Calculated properties

Task: estimate the PET-OMAD-S (machine-learned potential) result for half-Heusler magnesium silver antimonide.
Answer: atomic volume 22.6 A^3/atom
When MgAgSb (I-4c2) is measured, the volume is 22.27 Å³/atom (diffraction).

Q: What does PBEsol give for hcp lithium (-3% [0001] uniaxial strain)?
A: The atomic volume is 20.0 A^3/atom.
In experiments on unstrained Li (P63/mmc), the volume is 21.34 Å³/atom (78 K, diffraction).

Q: What does PBE give for Li2Mg2Te3 (Immm)?
A: The atomic volume is 29.4 A^3/atom.

Task: estimate the HSE06 result for CdGeTeO6 (P312).
Answer: atomic volume 12.0 A^3/atom

Q: What does PBEsol give for CdSnS$_{2}$ (P$\bar{6}$m2, #187)?
A: The atomic volume is 25.9 A^3/atom.

Q: What does PBEsol give for LiZnGe (P6$_{3}$mc, #186)?
A: The atomic volume is 15.8 A^3/atom.
In the lab, LiZnGe (P-6m2) shows a volume of 16.49 Å³/atom (diffraction).

Q: What does GFN1-xTB (tight binding) give for gallium phosphide (GaP) (-2.4% isotropic strain within the (001) plane)?
A: The atomic volume is 22.0 A^3/atom.
Experimentally, unstrained GaP (F-43m) has a volume of 20.24 Å³/atom (diffraction).

Q: What does PET-OMAD-S (machine-learned potential) give for wurtzite boron phosphide?
A: The atomic volume is 11.6 A^3/atom.
When BP (F-43m) is measured, the volume is 11.68 Å³/atom (diffraction).

Task: estimate the r²SCAN result for Ba$_{2}$LaScO$_{5}$ (Ima2, #46).
Answer: atomic volume 17.4 A^3/atom

Task: estimate the HSE06 result for ordered BeTe$_{0.75}$Se$_{0.25}$ (Pmn2$_{1}$, #31).
Answer: atomic volume 20.9 A^3/atom

Task: estimate the rev-vdW-DF2 result for B$_{6}$N$_{5}$As (P$\bar{6}$m2, #187).
Answer: atomic volume 10.7 A^3/atom

Task: estimate the r2SCAN+rVV10 result for LiSi(HF$_{2}$)F$_{4}$ (C2/c, #15).
Answer: atomic volume 11.6 A^3/atom

Q: What does PBEsol give for ordered In$_{0.5}$Ga$_{0.5}$BN$_{2}$ (I$\bar{4}$, #82)?
A: The atomic volume is 8.9 A^3/atom.

Task: estimate the r2SCAN+rVV10 result for NaBaPo$_{3}$ (Cmcm, #63).
Answer: atomic volume 40.7 A^3/atom

Q: What does r²SCAN give for K$_{4}$Ca$_{2}$Co$_{9}$Ni$_{4}$Sb (I4/mcm, #140)?
A: The atomic volume is 20.6 A^3/atom.

Q: What does r²SCAN give for KNbO$_{2}$(OH)$_{2}$ (Ama2, #40)?
A: The atomic volume is 10.9 A^3/atom.